With HSEsol, we obtain for defect chalcopyrite ZnGa₂Se₄ [I-4] a calculated band gap of 2.51 eV. When it is measured, the band gap is 2.2 eV (defect chalcopyrite, 298 K, approximate).

Calculations on CaNiSn [P21/c] with HSE06 hybrid DFT yield a calculated band gap of 0.00 eV.

With DFT-LDA, we obtain for Ta₂WVS₈ [Imm2] (external pressure of 1.5 GPa) a calculated band gap of 0.00 eV.

Calculations on Rb₂CuCl₃F [Amm2] with r2SCAN+U+rVV10 yield a calculated band gap of 1.85 eV.

With r2SCAN meta-GGA, we obtain for LiNH₂SO₃ [Pca2₁] a calculated band gap of 6.30 eV.

With mBEEF, we obtain for KBe₂BO₃F₂ [R32] a calculated band gap of 6.98 eV. When it is measured, the optical gap is 8.43 eV (UV absorption edge).

With r2SCAN+rVV10, we obtain for ZnTlAlSe2STe [P1] a calculated band gap of 0.97 eV.

With r2SCAN meta-GGA, we obtain for C₂H₁₂B₂N₂ [P2₁/c] a calculated band gap of 6.69 eV.

Calculations on Sc₂Pd₉Sb [P4/mmm] with r2SCAN meta-GGA yield a calculated band gap of 0.00 eV.

Calculations on Sr₂Pt₃LiSb₄ [P-4m2] with DFT (PBEsol) yield a calculated band gap of 0.00 eV.

Calculations on TlTaBr₆ [C2/c] with r2SCAN+rVV10 yield a calculated band gap of 1.98 eV.

With HSE06 hybrid DFT, we obtain for KHfF₅ [Immm] a calculated band gap of 9.03 eV.